Calculated properties

Q: What does r2SCAN give for NaTbP2S6 (P-1) (remark: without LO-TO splitting)?
A: The highest optical phonon frequency at Γ is 623 cm-1.

Task: estimate the r²SCAN+rVV10 result for La2CoZnTe (P4/mmm).
Answer: bulk modulus B 64 GPa

Task: estimate the r²SCAN with HSE06 band edges result for the K vacancy (VK) in KNb3O8 (Cmcm) (remark: further charges may be stable).
Answer: acceptor ionization energy (0/-) 0.93 eV and (0/-) acceptor level below the conduction band 3.19 eV

Task: estimate the r²SCAN with spin–orbit coupling result for Co3Ni4 (I4/mmm).
Answer: μ₀M_spin 1.30 T

Q: What does r²SCAN with HSE06 band edges give for Mg on Ga's site in ZnGa2GeN4 (I-42m) (remark: further charges may be stable)?
A: The number of unpaired electrons (q = 0) is 1 and the number of unpaired electrons (q = -1) is 0.00.

Task: estimate the HSE06 result for Bi3CrO7 (C222_1).
Answer: high-frequency relative permittivity 13.5, optical index n 3.68, birefringence magnitude 0.697, reflectance R (hν < Eg) 0.328 and electronic polarizability 28.6 Å³ per formula unit

Q: What does r2SCAN give for HfCoSn (P-62m)?
A: The elastic modulus c11 is 253 GPa, the elastic modulus c12 is 84.2 GPa, the elastic modulus c13 is 121 GPa, the elastic modulus c33 is 185 GPa and the elastic modulus c44 is 111 GPa.

Q: What does r²SCAN+rVV10 give for 155Gd Mössbauer spectroscopy of C5H9GdN2O8 (C222_1)?
A: The Gd isomer shift relative to the SmPd3 source is 0.58 mm/s, the gadolinium nuclear quadrupole coupling e²Qq is 4.12 mm/s, the principal component of the electric field gradient at the gadolinium site is 9.36 ×10²¹ V/m² and the electric field gradient asymmetry η at the gadolinium nucleus is 0.62.

Task: estimate the PBEsol result for Cs2Ca2H2ClF3 (Fmmm).
Answer: shear sound speed (polycrystalline) 2.527 km/s and elastic Debye temperature θD 304.5 K

Task: estimate the r²SCAN+D3(BJ) result for HfS3 (P2_1/m) (+1% [100] uniaxial strain).
Answer: volume 21 Å³/atom

Task: estimate the r²SCAN+rVV10 result for TlAcSn2Cl8 (P-1).
Answer: average Bader charge of Tl 0.75 e, average Bader charge of Ac 2.30 e, average Bader charge of Sn 1.31 e and average Bader charge of Cl -0.71 e

Q: What does r2SCAN give for RbHf2TaN4 (P6_3mc)?
A: The magnetic moment per atom is 0.0 μ_B/atom.

Q: What does r2SCAN give for CrCoP2 (Pmc2_1)?
A: The average QTAIM atomic volume of Cr is 9.2 Å3, the average QTAIM atomic volume of Co is 9.8 Å3 and the average QTAIM atomic volume of P is 14.5 Å3.

Task: estimate the r2SCAN result for rhombohedral CaC6.
Answer: interband ε2 at 3 eV 1.4 and interband ε2 at 5 eV 2.0

Q: What does a dielectric-dependent hybrid with spin–orbit coupling give for the interface of Sr0.5Ca0.5Hf0.5Sn0.5O3 with LaGaxSc1−xO3 (x = 0.25), strained to LaGa0.25Sc0.75O3 (001) (remark: this method failed a lab check: barrier for electrons)?
A: The CBM of LaGa0.25Sc0.75O3 relative to Sr0.5Ca0.5Hf0.5Sn0.5O3 is 0.281 eV.

Q: What does r2SCAN give for Ca2PbO4 (Pbam)?
A: The phonon free energy at 50 K is 55 meV per atom, the phonon free energy at 100 K is 54 meV per atom, the phonon free energy at 200 K is 44 meV per atom, the phonon free energy at 298 K is 25 meV per atom, the phonon free energy at 600 K is -69 meV per atom and the phonon free energy at 1000 K is -251 meV per atom.

Q: What does r²SCAN+rVV10 give for SrMoO3(110) with a Mo(110) overlayer?
A: The interface separation energy is 2.84 J/m2, the work of adhesion Wad (at most 2γ_metal) is 2.84 J/m2, the Young's contact angle is 99 degrees and the film–substrate separation is 1.50 Å.

Q: What does r²SCAN+rVV10 give for C8H7FO3 (C2)?
A: The electron m* (∥ a) is 0.70 mₑ and the effective electron mass in the b direction is 1.0 mₑ.

Q: What does r2SCAN give for the (001) face of ZrF4 (P2_1/c) (terminated by F over F and Zr, from the bulk band edges)?
A: The surface ionization energy is 11.6 eV.

Q: What does PBEsol give for Sr2Cu (Pnnm) (keeping the Sr2Au lattice)?
A: The DOS near EF (about ±0.2 eV) is 0.656 states/eV per atom.

Q: What does r2SCAN give for Sc2CSb (R-3m)?
A: The crystallographic density Dx is 5.14 g/cm3, the energy above the convex hull of competing phases is 18 meV per atom, the cohesion energy is 5.41 eV/atom and the N(EF) is 0.27 per eV per atom.

Q: What does LDA give for BSe (R-3m) (at 1.5 GPa)?
A: The theoretical minimum vertical band gap is 2.784 eV.

Q: What does r²SCAN+rVV10 give for Ca2(O2)F2 (P-1)?
A: The formation energy is -3.2 eV/atom.

Task: estimate the HSE06 result for RbLa2Cl6 (C2/c).
Answer: size of the largest magnetic moment inside any lanthanum atomic sphere 0.17 Bohr magnetons

Q: What does PET-OMAD-S (machine-learned potential) give for WGe4C5 (R3m)?
A: The elastic constant C44 is 85.57 GPa, the νH is 0.256, the vL (polycrystal) is 6.762 km/s, the shear sound speed (polycrystalline) is 3.870 km/s and the elastic Debye temperature θD is 557.9 K.

Q: What does r2SCAN give for the (001) surface of MoFe2B4 (Immm) (ending in Fe over B)?
A: The shift of the outer Fe atoms toward the vacuum, relative to the slab midplane is -0.02 Å.

Task: estimate the PBEsol result for Mn8Co10NiPd (I4/mmm) (biaxially strained by +2.4% in the (001) plane).
Answer: strain component in the direction normal to (001) -2.771 %

Task: estimate the GW (G0W0 from r²SCAN) result for MgZn3S4 (I-42m).
Answer: theoretical electronic band gap 4.1 eV
When Zn0.75Mg0.25S (alloy, P63mc) is measured, the band gap is 3.95 eV (film, 300 K, optical transmission).

Q: What does r²SCAN+rVV10 with HSE06 band edges give for F-43m GaP(110) on I4/mmm RbAgO(110), fit 2?
A: The VBM of GaP relative to RbAgO is -0.0403 eV and the CBM of GaP relative to RbAgO is -0.709 eV.

Task: estimate the r²SCAN+rVV10 result for Gd2Te3 (Pnma).
Answer: abs(m_spin) on Gd (SOC) 7.04 Bohr magnetons

Task: estimate the r2SCAN result for CaP3 (C2/m).
Answer: P 3p electron count per atom (filled states) 3.7 and occupied P 3p band centre relative to EF -4.24 eV

Task: estimate the PBEsol result for a (100)-oriented film of CaAu2GaAl (thickness ≈ 8 Å, In substituted for the outermost Al).
Answer: WF 4.0 eV